| compound | space group | system | method | remark | result | experiment |
|---|---|---|---|---|---|---|
| rhombohedral BiMgO3 | R3 | - | r2SCAN shifted to the HSE06 gap | - | ordinary-ray index of refraction at a wavelength of 589 nm 2.40; c-axis refractive index at 589 nm 2.36 | - |
| IrSb | P63/mmc | - | r2SCAN+rVV10 | - | magnetic moment 0.00 μB per atom | - |
| monoclinic SrAl2O4 (strontium monoaluminate) | P2_1/m | - | r2SCAN | - | computed VBM–CBM gap 5.23 eV | SrAl2O4 (P21): optical gap 6.5 eV (onset of fundamental absorption in VUV spectra) |
| LiCuVO4 | Imma | at 300 K | r2SCAN | - | percentage ratio of third-order to harmonic forces under classical thermal sampling 17; percent of lattice heat conduction due to interband phonon tunneling 11 | - |
| rhombohedral Cs2Cd(SeO3)2 | R-3m | - | r2SCAN | - | average phonon frequency of the Cs atoms 72 cm⁻¹; average phonon frequency of the Cd atoms 116 cm⁻¹; average phonon frequency of the Se atoms 248 cm⁻¹; average phonon frequency of the O atoms 391 cm⁻¹ | - |
| tetragonal Sc2CoGe2 | P4/mbm | - | r2SCAN | - | bulk modulus 102 GPa | - |
| tetragonal SrPr2Sc2O7 | I4/mmm | - | r2SCAN shifted to the HSE06 gap | - | static index of refraction (electronic only) 2.02; optical dielectric constant 4.08; n(589 nm) 2.06; double refraction at long wavelengths 0.039; 589 nm birefringence 0.040; Abbe number 38 | - |
| Sr2YAg5S6 | C2/m | Sr vacancy, in the growth that favours it most | r2SCAN with HSE06 band edges | further charges may be stable | energy of defect formation with the Fermi level at the gap centre 0.30 eV | - |
| rhombohedral CaLa3Ni8 | R3m | - | r2SCAN | - | interband part of Im ε(ω) at a photon energy of 3 eV 18; interband part of Im ε(ω) at a photon energy of 5 eV 8.6 | - |
| orthorhombic AgCu2PO4 | Cmcm | - | r2SCAN+rVV10 | - | ΔEf -1.32 eV/atom | - |
| monoclinic Ga2Ti7O6 | C2/m | dilute solid solution of bismuth | r2SCAN | it replaces Ga | solution enthalpy at the solid solubility limit 1.81 eV; volume change 9.1 Å³ per solute atom | - |
| orthorhombic HfNb2Si | Cmcm | - | r2SCAN | - | optical reflectivity R at 450 nm 48 %; optical reflectivity R at 550 nm 55 %; optical reflectivity R at 633 nm 55 %; optical reflectivity R at 650 nm 55 % | - |
| monoclinic BaB2S4 | Cc | at T = 600 K | r2SCAN | - | percentage ratio of third-order to harmonic forces under classical thermal sampling 20; Γ_4ph as a percentage of Γ_total for heat-carrying phonons 23; percent of lattice heat conduction due to interband phonon tunneling 25 | - |
| tetragonal CaY2 | I4/mmm | - | r2SCAN | - | number of interstitial electrons per formula unit 0.45 | - |
| Mg2Ni3Si Laves phase | - | neutral Mg(Ni), periodic cell with 24 atoms | OFR2 | - | density of states N(E) averaged over approximately EF ± 0.4 eV 0.427 states/eV per atom | - |
| tetragonal Na2AgAsSe4 | I-4 | lattice fixed to that of Na2AgAsS4 | PBEsol | doubtful | orientationally averaged electronic relative permittivity εr,∞ 10.75; polarization-averaged long-wavelength refractive index 3.279 | - |